Computed values

La8Sr (space group I4/mmm) was studied in r2SCAN, where its number of interstitial electrons per formula unit equals 0.02.
Within r2SCAN, Ni4CaSb2 (space group I4/mcm) is found to have a magnetic moment per atom of 0.0 μB per atom.
Sr2FeCrO6 (space group P1) was studied in r²SCAN+U shifted to the HSE06 gap, where its calculated blueshift of the absorption onset from the bandgap equals 0.21 eV, its photon energy hν at the 10 per micron onset of direct absorption equals 2.11 eV, its direct absorption coefficient at 589 nm equals 9.9 per μm and its ideal PCE at 0.5 μm absorber thickness (direct transitions only) equals 24.5 %.
Within DD-RSH-CAM, Cr on Cu's site in CuBSe2 (space group Pna21) is found to have a charge-state transition level (+/0) referenced to the VBM of 0.98 eV and a charge-state transition level (+/0) under the CBM of 1.90 eV.
CuIrMg3 (space group Cmcm) was studied in r2SCAN, where its width of the hyperbolic region equals 0.00 eV and its average imaginary part of the interband relative permittivity (800–2500 nm) equals 42.
Sb2OSeS (space group C2/m) was studied in r²SCAN+rVV10 shifted to the HSE06 gap, where its n(589 nm) at 22° from the a axis equals 3.34, its refractive index at 589 nm at 36° to the c axis equals 3.68 and its index of refraction for b-polarized light (589 nm) equals 3.93.
Within r2SCAN, IrNi8Sc3 (space group R3m) is found to have a site-resolved magnetic moment (Ir) of 0.46 μB.
Within r²SCAN+U+rVV10, Co2FeCl6 (space group Ibam) is found to have an average spin moment per Co atom including induced moments of 3 μB and an average spin moment per Fe atom including induced moments of 4 μB.
Within r2SCAN, NiPtCo2Ru2 (space group P4/mmm) is found to have an electronic density of states near the Fermi level (within about 0.2 eV) of 0.972 states/eV per atom, a spin polarization P close to the Fermi level of 4.61 % and a maximum atom-resolved spin moment of 2.172 μB.
A Ca_Y center in BiYO3 (space group R3c) was studied in the study of a defect (r²SCAN, against HSE06's band edges), where its defect formation enthalpy at mid-gap EF under the growth conditions most favourable to the defect equals -0.34 eV.
Td-IrNbTe4 (space group Pmn21) was studied in r²SCAN+rVV10, where its average Bader volume of Ir equals 19.4 Å^3, its average Bader volume of Nb equals 14.7 Å^3 and its average Bader volume of Te equals 31.4 Å^3.
CoSb2-type IrN2 was studied in r²SCAN + SOC (remark: The undoped crystal's own electrons and holes change the coefficient by 10 μV/K or more up to 10¹⁹ per cm³ at 600 K and up to 10²⁰ at 900 K, and the second set's often at heavier doping and lower temperature too. Those values hang on the gap, and on giving electrons and holes the same relaxation time. r2SCAN usually makes a gap too narrow. HSE06 gives these bands a gap of 1.10 eV), where its Seebeck coefficient S of the undoped material at room temperature equals 402 μV/K, its Seebeck coefficient S of the undoped material at 600 K equals 258 μV/K and its Seebeck coefficient S of the undoped material at 900 K equals 197 μV/K.
P-type carriers in HgCu2SiSe2S2 (space group Fmm2) was studied in r²SCAN + SOC (remark: The undoped crystal's own electrons and holes change the coefficient by 10 μV/K or more up to 10¹⁸ per cm³ at 600 K and up to 10¹⁹ at 900 K, and the second set's often at heavier doping and lower temperature too. Those values, of which some even have their sign reversed, hang on the gap, and on giving electrons and holes the same relaxation time. r2SCAN usually makes a gap too narrow. HSE06 gives these bands a gap of 1.30 eV), where its S (900 K, doping 1e+18 cm⁻³) equals -179 μV/K, its S (900 K, doping 1e+19 cm⁻³) equals 265 μV/K, its S (900 K, doping 1e+20 cm⁻³) equals 400 μV/K and its S (900 K, doping 1e+21 cm⁻³) equals 216 μV/K.
SnZrSSe3 (space group P3m1) (at 2 GPa) was studied in r²SCAN+D3(BJ), where its lowest Γ-point phonon frequency excluding acoustic modes (imaginary reported as negative) equals 30.71 cm⁻¹.
InTlCl4Br2 (space group P1) was studied in SCAN+rVV10, where its ΔHf equals -1.1 eV/atom.
A Si_Ga center in GaZn2AgSe4 (space group I-42m) (in the growth that favours it most) was studied in r²SCAN with HSE06 band edges, where its defect formation energy of the +1 charge state for EF at the valence band edge equals -0.59 eV, its defect formation energy of the 0 charge state for EF at the valence band edge equals 1.23 eV and its defect formation energy of the -1 charge state for EF at the valence band edge equals 3.67 eV.
a (010)-oriented Ga2In2N3As surface (space group Cm) (6.8 Å film) was studied in r2SCAN, where its E_vac − E_VBM equals 5.2 eV.
Mn3Sn (space group P63/mmc) was studied in PBE, where its mean atomic volume equals 14 Å³ per atom. When it is measured, the volume is 15.77 Å³/atom (diffraction).
Zn4CaBa (space group Immm) was studied in r2SCAN, where its magnitude of CQ(Ca) equals 0.807 MHz, its highest-frequency Ca NQR line equals 0.156 MHz, its Vzz at the Zn nucleus equals 7.18 ×10²¹ V/m², its EFG asymmetry (Zn) equals 0.13, its magnitude of CQ(Zn) equals 21.2 MHz and its highest-frequency Zn NQR line equals 6.33 MHz.
Within r²SCAN + SOC, Mn2IBr2F (space group P3m1) is found to have a magnetocrystalline anisotropy constant of -0.76 MJ/m³ and an anisotropy energy E_ani of -0.34 meV per magnetic atom.
FeCa2O3 (space group Immm) was studied in PET-OMat-S (machine-learned potential), where its lowest Γ-point phonon frequency excluding acoustic modes (imaginary reported as negative) equals 97.38 cm⁻¹.
Within M11, GaAl3As2PSb (space group Pm) (+1% biaxial strain in the (001) plane, other dimensions held) is found to have a calculated minimum direct band gap of 4.926 eV.
Pd3Rh2Fe4 (space group P-3m1) was studied in r²SCAN + SOC, where its μ₀M_spin equals 1.52 T.
CrRhAsO6 (space group P-31c) was studied in r²SCAN+U, where its average net Bader charge per Cr atom equals 1.96 e, its average net Bader charge per Rh atom equals 1.64 e, its average net Bader charge per As atom equals 2.86 e and its average net Bader charge per O atom equals -1.08 e.
Within r2SCAN, Ni2Si (space group Pnma) is found to have a resistivity–mean free path product along the worst axis of 12.9 ×10⁻¹⁶ Ω m².
GaIn4As3Sb2 (space group Imm2) (+1.5% biaxial strain in the (010) plane) was studied in r2SCAN, where its first-shell As bond distance (max.) equals 2.903 Å and its lattice strain perpendicular to the (010) planes equals -0.751 %.
FeB-type TiSi (space group Pnma) (at 600 K) was studied in r2SCAN, where its cubic-to-harmonic force ratio in percent at classical thermal displacements equals 19, its percentage of the inverse lifetime of heat-carrying phonons due to four-phonon collisions equals 5 and its coherence contribution to lattice thermal conductivity in percent equals 2.
BeAu2GeO4 (space group I-4) was studied in HSE06 (remark: doubtful), where its calculated band-gap energy equals 0.5 eV.
Within HSE06, LiCo2O4 (space group P2/m) is found to have an ε∞ of 5.98, an optical refractive index of 2.45, a birefringence Δn of 1.013, a normal-incidence reflectivity from ε∞ of 0.176 and an electronic polarizability volume of 9.68 Å³ per formula unit.
CoTiRuO6 (space group P-31c) was studied in r²SCAN+U, where its nearest-neighbour Ru–O distance equals 1.92 Å, its nearest-neighbour Ti–O distance equals 1.95 Å and its nearest-neighbour Co–O distance equals 2.07 Å.
YbAl2As2O7 (space group R32) was studied in r2SCAN, where its ΔE_hull equals 110 meV/atom, its cohesive energy equals 5.37 eV/atom, its density equals 4.69 g/cm³ and its SOC-corrected formation energy equals -2.460 eV/atom.
Within PBEsol, PtPd5Yb2 (space group I4/mmm) is found to have an electronic density of states near the Fermi level (within about 0.4 eV) of 4.553 states/eV per atom, a shear modulus (VRH average) of 54.98 GPa, a Young's modulus E in the Hill approximation of 146.8 GPa, a highest Γ-point phonon frequency of the simulation cell of 183.8 cm⁻¹, a mixing enthalpy with respect to Pm-3m YbPt3 and Pm-3m YbPd3 of -4.572 meV/atom and a Poisson's ratio (Hill) of 0.335.